First-principles data

| Formula | Space group | Theory | Result | measured |
|---|---|---|---|---|
| tetragonal tin monophosphide (SnP) | - | r2SCAN meta-GGA | frequency of the lowest Γ-point optical mode (negative values denote imaginary frequencies) 197.7 cm-1; linear CTE α_avg (300 K) 10.77 ppm/°C; CTE perpendicular to c at 300 K 15.16 ppm/°C; c-axis coefficient of thermal expansion (CTE) at 300 K 1.990 ppm/°C; mode-averaged Grüneisen parameter at T = 300 K 1.158; constant-pressure heat capacity at 300 K 47.70 J/(mol K) | - |
| tetragonal beryllium sulphide (BeS) | P4_2/mnm | PET-OMAD-S (machine-learned potential) | frequency of the lowest Γ-point optical mode (negative values denote imaginary frequencies) 70.39 cm-1; linear CTE α_avg (300 K) 6.765 ppm/°C; mode-averaged Grüneisen parameter at T = 300 K 0.830; constant-pressure heat capacity at 300 K 36.86 J/(mol K); entropy at 298.15 K 32.14 J/(mol K) | BeS (F-43m): heat capacity = 34 J/(mol K) (298 K), standard entropy = 8.4 cal/(mol K) (298 K) |
| cubic platinum ditelluride (PtTe2) | Pa-3 | PET-OMAD-S (machine-learned potential) | frequency of the lowest Γ-point optical mode (negative values denote imaginary frequencies) 40.38 cm-1; linear CTE α_avg (300 K) 9.342 ppm/°C; mode-averaged Grüneisen parameter at T = 300 K 1.625; constant-pressure heat capacity at 300 K 74.10 J/(mol K); entropy at 298.15 K 138.51 J/(mol K) | PtTe2 (Cd(OH)2 type, P-3m1): linear thermal expansion coefficient = 5.8 10⁻⁶/K (powder, along a, 293 to 1143 K, high-temperature X-ray diffraction); PtTe2 (P-3m1): heat capacity = 75.12 J/(mol K) (298.15 K, adiabatic calorimetry), standard entropy = 28.92 cal/(mol K) (298 K) |
| tetragonal CdBe2S3 | I-4m2 | DFT (PBEsol) | frequency of the lowest Γ-point optical mode (negative values denote imaginary frequencies) 85.52 cm-1; linear CTE α_avg (300 K) 6.140 ppm/°C; mode-averaged Grüneisen parameter at T = 300 K 0.781; constant-pressure heat capacity at 300 K 121.50 J/(mol K); entropy at 298.15 K 133.62 J/(mol K) | - |
| orthorhombic CuGe2P3 | Imm2 | DFT (PBEsol) | frequency of the lowest Γ-point optical mode (negative values denote imaginary frequencies) 79.55 cm-1; linear CTE α_avg (300 K) 5.766 ppm/°C; mode-averaged Grüneisen parameter at T = 300 K 0.797; constant-pressure heat capacity at 300 K 132.30 J/(mol K); entropy at 298.15 K 162.06 J/(mol K) | CuGe2P3 (phase not stated): linear thermal expansion coefficient = 8.21 10⁻⁶/K (300 K), heat capacity = 130 J/(mol K) (300 K) |
| WCuAl2 | P4/mmm | DFT (PBEsol) | frequency of the lowest Γ-point optical mode (negative values denote imaginary frequencies) 148.6 cm-1; linear CTE α_avg (300 K) 9.492 ppm/°C; mode-averaged Grüneisen parameter at T = 300 K 1.769; constant-pressure heat capacity at 300 K 92.96 J/(mol K); entropy at 298.15 K 118.32 J/(mol K) | - |
| Cu2InAlO4 | C2/m | DFT (PBEsol) | frequency of the lowest Γ-point optical mode (negative values denote imaginary frequencies) 104.7 cm-1; linear CTE α_avg (300 K) 5.140 ppm/°C; mode-averaged Grüneisen parameter at T = 300 K 0.830; constant-pressure heat capacity at 300 K 154.40 J/(mol K); entropy at 298.15 K 166.64 J/(mol K) | - |
| tetragonal W3Ti | P4/mmm | PET-OMAD-S (machine-learned potential) | frequency of the lowest Γ-point optical mode (negative values denote imaginary frequencies) 134.0 cm-1; linear CTE α_avg (300 K) 5.811 ppm/°C; mode-averaged Grüneisen parameter at T = 300 K 1.677; constant-pressure heat capacity at 300 K 94.56 J/(mol K); entropy at 298.15 K 129.36 J/(mol K) | - |
| tetragonal NiNbAl2 | P4/mmm | PET-OMAD-S (machine-learned potential) | frequency of the lowest Γ-point optical mode (negative values denote imaginary frequencies) 124.5 cm-1; linear CTE α_avg (300 K) 9.142 ppm/°C; mode-averaged Grüneisen parameter at T = 300 K 1.623; constant-pressure heat capacity at 300 K 90.88 J/(mol K); entropy at 298.15 K 109.12 J/(mol K) | - |
| cubic Ca6Mg2C | Fm-3m | r2SCAN meta-GGA | frequency of the lowest Γ-point optical mode (negative values denote imaginary frequencies) 46.22 cm-1; linear CTE α_avg (300 K) 15.90 ppm/°C; mode-averaged Grüneisen parameter at T = 300 K 0.979; constant-pressure heat capacity at 300 K 218.43 J/(mol K); entropy at 298.15 K 316.62 J/(mol K) | - |
| orthorhombic ZrTiN2 | Pmmn | DFT (PBEsol) | frequency of the lowest Γ-point optical mode (negative values denote imaginary frequencies) 164.8 cm-1; linear CTE α_avg (300 K) 6.761 ppm/°C; mode-averaged Grüneisen parameter at T = 300 K 1.845; constant-pressure heat capacity at 300 K 78.32 J/(mol K); entropy at 298.15 K 70.00 J/(mol K) | - |
| orthorhombic GeSi5 | Imm2 | r2SCAN meta-GGA | frequency of the lowest Γ-point optical mode (negative values denote imaginary frequencies) 126.1 cm-1; linear CTE α_avg (300 K) 3.275 ppm/°C; mode-averaged Grüneisen parameter at T = 300 K 0.559; constant-pressure heat capacity at 300 K 121.92 J/(mol K); entropy at 298.15 K 123.30 J/(mol K) | - |
| rhombohedral Zr2InN | R-3m | r2SCAN meta-GGA | frequency of the lowest Γ-point optical mode (negative values denote imaginary frequencies) 89.27 cm-1; linear CTE α_avg (300 K) 8.528 ppm/°C; mode-averaged Grüneisen parameter at T = 300 K 1.694; constant-pressure heat capacity at 300 K 90.12 J/(mol K); entropy at 298.15 K 113.68 J/(mol K) | - |
| tetragonal PtCd3 | P4/mmm | r2SCAN meta-GGA | frequency of the lowest Γ-point optical mode (negative values denote imaginary frequencies) 48.47 cm-1; linear CTE α_avg (300 K) 23.81 ppm/°C; constant-pressure heat capacity at 300 K 104.72 J/(mol K); entropy at 298.15 K 192.96 J/(mol K) | - |
| tetragonal In2SnTe | I-42d | PET-OMAD-S (machine-learned potential) | frequency of the lowest Γ-point optical mode (negative values denote imaginary frequencies) 33.22 cm-1; linear CTE α_avg (300 K) 5.812 ppm/°C; mode-averaged Grüneisen parameter at T = 300 K 0.535; constant-pressure heat capacity at 300 K 97.44 J/(mol K); entropy at 298.15 K 190.56 J/(mol K) | - |
| In2SeS | R3m | DFT (PBEsol) | frequency of the lowest Γ-point optical mode (negative values denote imaginary frequencies) 50.77 cm-1; linear CTE α_avg (300 K) 17.66 ppm/°C; mode-averaged Grüneisen parameter at T = 300 K 1.417; constant-pressure heat capacity at 300 K 98.64 J/(mol K); entropy at 298.15 K 175.00 J/(mol K) | - |
| orthorhombic Pt2CuAl | Pmmm | r2SCAN meta-GGA | frequency of the lowest Γ-point optical mode (negative values denote imaginary frequencies) 88.70 cm-1; linear CTE α_avg (300 K) 9.960 ppm/°C; mode-averaged Grüneisen parameter at T = 300 K 2.285; constant-pressure heat capacity at 300 K 95.96 J/(mol K); entropy at 298.15 K 136.08 J/(mol K) | - |
| hcp strontium (Sr) | - | PET-OMAD-S (machine-learned potential) | frequency of the lowest Γ-point optical mode (negative values denote imaginary frequencies) 42.08 cm-1; linear CTE α_avg (300 K) 23.18 ppm/°C; CTE perpendicular to c at 300 K 24.29 ppm/°C; c-axis coefficient of thermal expansion (CTE) at 300 K 20.95 ppm/°C; mode-averaged Grüneisen parameter at T = 300 K 1.036; constant-pressure heat capacity at 300 K 25.24 J/(mol K) | Sr (Fm-3m): linear thermal expansion coefficient = 23 10⁻⁶/K, linear thermal expansion coefficient = 22.5 10⁻⁶/K (298 K, CRC Handbook value), Grüneisen parameter = 0.9, heat capacity = 26.4 J/(mol K) (298 K); Sr (fcc, Fm-3m): linear thermal expansion coefficient = 22.5 10⁻⁶/K (293 K) |
| tetragonal Ga4PAs2Sb | P-4m2 | DFT (PBEsol) | frequency of the lowest Γ-point optical mode (negative values denote imaginary frequencies) 53.74 cm-1; linear CTE α_avg (300 K) 6.010 ppm/°C; mode-averaged Grüneisen parameter at T = 300 K 0.740; constant-pressure heat capacity at 300 K 185.68 J/(mol K); entropy at 298.15 K 263.28 J/(mol K) | - |
| orthorhombic scandium vanadate (ScVO4) | Cmcm | r2SCAN meta-GGA | frequency of the lowest Γ-point optical mode (negative values denote imaginary frequencies) 142.1 cm-1; linear CTE α_avg (300 K) 4.962 ppm/°C; mode-averaged Grüneisen parameter at T = 300 K 0.551; constant-pressure heat capacity at 300 K 108.78 J/(mol K); entropy at 298.15 K 104.28 J/(mol K) | ScVO4 (zircon, I41/amd): linear thermal expansion coefficient = 4.05 10⁻⁶/K (along a, 293 to 1473 K, high-temperature XRD) |
| tetragonal MoNi2Al | P4/mmm | DFT (PBEsol) | frequency of the lowest Γ-point optical mode (negative values denote imaginary frequencies) 165.6 cm-1; linear CTE α_avg (300 K) 9.765 ppm/°C; mode-averaged Grüneisen parameter at T = 300 K 1.975; constant-pressure heat capacity at 300 K 94.40 J/(mol K); entropy at 298.15 K 111.88 J/(mol K) | - |
| hexagonal Ti2Al | P6_3/mmc | DFT (PBEsol) | frequency of the lowest Γ-point optical mode (negative values denote imaginary frequencies) 125.0 cm-1; linear CTE α_avg (300 K) 8.829 ppm/°C; mode-averaged Grüneisen parameter at T = 300 K 1.347; constant-pressure heat capacity at 300 K 70.08 J/(mol K); entropy at 298.15 K 79.41 J/(mol K) | - |
| ZrPtPb | F-43m | PET-OMAD-S (machine-learned potential) | frequency of the lowest Γ-point optical mode (negative values denote imaginary frequencies) 142.8 cm-1; linear CTE α_avg (300 K) 7.782 ppm/°C; mode-averaged Grüneisen parameter at T = 300 K 1.671; constant-pressure heat capacity at 300 K 72.99 J/(mol K); entropy at 298.15 K 116.70 J/(mol K) | - |
| cubic TaNb | Fd-3m | DFT (PBEsol) | frequency of the lowest Γ-point optical mode (negative values denote imaginary frequencies) 146.1 cm-1; linear CTE α_avg (300 K) 6.884 ppm/°C; mode-averaged Grüneisen parameter at T = 300 K 1.725; constant-pressure heat capacity at 300 K 50.50 J/(mol K); entropy at 298.15 K 76.74 J/(mol K) | - |